DFT results

## Fe-B-Zr glass (25 at.% B and 12 at.% Zr, balance Fe)
DFT (r2SCAN) results
remark: a learned potential made the glass
volumetric mass density: 7.100 g/cm3
energy of formation: -0.061 eV atom⁻¹

## Ba$_2$Eu(AsO$_4$)$_2$ (space group R$\bar{3}$m)
r2SCAN shifted to the HSE06 gap results
calculated excess of the optical onset over the energy gap: 1.04 eV
direct absorption edge (α = 10 μm⁻¹): 8.10 eV
α at 589 nm (direct transitions only): 0.00 per μm
maximum theoretical PV efficiency for a 0.5-micrometer-thick absorber (direct absorption only): 1.3 %

## Ca2SnO4 (space group Pbam)
PET-MAD-S 1.6 (machine-learned potential) results
cell volume per atom: 13.0 Å3/atom
expt.: volume 13.02 Å³/atom (diffraction)

## V2Mn2Ga (space group Pm)
DFT (r2SCAN) results
maximum spin moment within an atomic sphere: 3.20 μB

## Zr-Nb-Mo compound ZrNb$_4$Mo (space group C2/m)
DFT (r2SCAN) results
reflectivity (450 nm): 56 %
reflectivity (550 nm): 57 %
reflectivity (633 nm): 61 %
reflectivity (650 nm): 61 %

## hafnium tungsten carbide (HfW$_2$C$_2$) (space group R$\bar{3}$m)
DFT (r2SCAN) results
enthalpy of formation: -0.47 eV atom⁻¹

## silver bismuth indium selenide (AgBi$_2$InSe$_5$) (space group Cmc2$_1$)
r2SCAN+rVV10 results
energy separation ΔE to the next valence band: 0.00 eV

## indium bismuth antimonide (In$_2$Bi$_3$Sb) (space group P$\bar{6}$m2)
DFT (r2SCAN) results
remark: doubtful: the k-mesh, or the interpolation on it, may be too coarse
density of states within about 0.2 eV of the Fermi energy: 0.538 states/eV per atom

## YPO4·2H2O (space group C2/c), holes
r2SCAN + SOC results
remark: The holes are so heavy that they may hop rather than move in bands, which the calculation assumes
thermoelectric power (TEP) at 900 K with doping of 1e+18 per cubic centimetre: 889 μV/K
thermoelectric power (TEP) at 900 K with doping of 1e+19 per cubic centimetre: 691 μV/K
thermoelectric power (TEP) at 900 K with doping of 1e+20 per cubic centimetre: 492 μV/K
thermoelectric power (TEP) at 900 K with doping of 1e+21 per cubic centimetre: 294 μV/K

## Ca-Rh-Ni compound Ca$_2$Rh$_3$Ni (space group R$\bar{3}$m)
vdW-DF-cx results
density of states within about 0.2 eV of the Fermi energy: 0.912 states/eV per atom

## CrSbO$_4$ (space group P2$_1$/c), 121Sb Mössbauer effect
DFT (r2SCAN) results
δ$_{IS}$ (Sb, rel. to InSb): 7.94 mm/s
quadrupolar coupling constant at the Sb nucleus: 5.36 mm/s
V$_{zz}$(Sb): -12.2 ×10²¹ V/m²
asymmetry parameter of the electric field gradient at Sb: 0.18

## S (space group Cmcm)
vdW-DF3-opt1 results
softest optical mode frequency at q = 0 (negative if unstable): 65.38 cm-1

## manganese nickel antimonide (Mn$_3$Ni$_{12}$Sb) (space group P4/mmm)
DFT (r2SCAN) results
resistivity–mean free path product along the worst axis: 18.0 ×10⁻¹⁶ Ω m²
spin polarization P of the electric current: 71 %

## Te-Ge-Si glass (29 at.% Ge and 28 at.% Si, balance Te)
r2SCAN+rVV10 results
remark: a learned potential made the glass
volumetric mass density: 4.678 g/cm3
Young's modulus (Y): 34.813 GPa
average coordination number: 3.140
mean bond length: 2.543 Å
energy of formation: 0.085 eV atom⁻¹

## MgZr2C (space group P63/mmc)
DFT (r2SCAN) results
imaginary part of the interband dielectric function at 3 eV: 10
imaginary part of the interband dielectric function at 5 eV: 9.0

## thortveitite-type In$_2$Ge$_2$O$_7$ (space group C2/m), hole carriers
HSE06 + SOC results
thermoelectric power (TEP) at 900 K with doping of 1e+18 per cubic centimetre: 855 μV/K
thermoelectric power (TEP) at 900 K with doping of 1e+19 per cubic centimetre: 657 μV/K
thermoelectric power (TEP) at 900 K with doping of 1e+20 per cubic centimetre: 458 μV/K
thermoelectric power (TEP) at 900 K with doping of 1e+21 per cubic centimetre: 263 μV/K